PET-OMAD-S (machine-learned potential) gives dolomite CaMgC2O6 (space group R-3, no. 148) (remark: without LO-TO splitting) a highest optical phonon frequency at Γ of 1426 cm⁻¹. In experiments on it, the highest zone-centre phonon is 1441 cm⁻¹ (295 K, Raman).